Zn3CdAs4P4 (space group P1); PET-MAD-S 1.6 (machine-learned potential); atomic volume: 21.0 Å³/atom
FeCo2Pt4Ni (space group P2/m), (100) biaxial strain, ε = -1%; PBEsol; atomic volume: 12.9 Å³/atom
Mg5CuZn (space group P4/mmm); r2SCAN; atomic volume: 19.7 Å³/atom
HfTaSeTe3 (space group Pm), (001) biaxial strain, ε = +2%; r2SCAN+rVV10; atomic volume: 28.3 Å³/atom
Fr2Na2TeSe (space group Imma); PBEsol; atomic volume: 37.0 Å³/atom
Mo6PCl17 (space group Imm2); r2SCAN+U+rVV10; atomic volume: 24.3 Å³/atom
halite (NaCl); r2SCAN; atomic volume: 21.7 Å³/atom; vs measured: volume = 22.19 Å³/atom (diffraction)
ZrS2Br2 (space group C2/m); rev-vdW-DF2; atomic volume: 26.3 Å³/atom
ordered Ge0.25Si0.75 (space group P3m1), 4 GPa; r2SCAN; atomic volume: 19.9 Å³/atom
Bi4GeTe7 (space group P-3m1); SCAN; atomic volume: 33.6 Å³/atom
La3Ni7Zn2 (space group R-3m); r2SCAN; atomic volume: 15.8 Å³/atom
Sr3Rh4As4 (space group I-43m); r2SCAN; atomic volume: 20.9 Å³/atom